Calculated properties

HfTe₃ [P2₁/m, No. 11]; r2SCAN+rVV10; mean atomic volume 29.1 Å³/atom
cotunnite HfO₂; r²SCAN; mean atomic volume 9.9 Å³/atom; vs experimental value: HfO2 (P21/c): volume 11.53 Å³/atom (diffraction)
ScSi [Cmcm, No. 63]; r²SCAN; mean atomic volume 18.1 Å³/atom
Zr₂WAg [P4/mmm, No. 123]; r²SCAN; mean atomic volume 19.6 Å³/atom
La₂Fe₁₇ [R-3m, No. 166]; MACE-MPA-0 (machine-learned potential); mean atomic volume 14.3 Å³/atom
PrMn2Si2 [I4/mmm]; r²SCAN; mean atomic volume 18.1 Å³/atom; vs experimental value: volume 17.05 Å³/atom (diffraction)
Ca₄Sn₂TeSe₅ [C2/m, No. 12]; GGA-PBEsol; mean atomic volume 26.9 Å³/atom
Cd₇STe₆ [R3m, No. 160]; r²SCAN; mean atomic volume 33.8 Å³/atom
ZrMnNi₆ [P4/mmm, No. 123]; GGA-PBEsol; mean atomic volume 11.7 Å³/atom
AgCuAl2 [P63mc]; MACE-MPA-0 (machine-learned potential); mean atomic volume 15.7 Å³/atom
In₆N₄PAs [P3m1, No. 156]; vdW-DF-C09; mean atomic volume 19.3 Å³/atom
In₂GaPuBr₆ [R3, No. 146]; r2SCAN+rVV10; mean atomic volume 35.0 Å³/atom
Zn₂Fe₇O₁₂ [I4₁/amd, No. 141]; r2SCAN+U; mean atomic volume 10.8 Å³/atom
Ti₂AgCu [P4mm, No. 99]; HSE; mean atomic volume 15.6 Å³/atom
Hf₂ZrAs₂ [P4/mbm, No. 127]; r²SCAN; mean atomic volume 19.0 Å³/atom
Nb3Mn5Co3Zn [P3m1], -1.5% uniaxial strain along [0001]; GGA-PBEsol; mean atomic volume 12.2 Å³/atom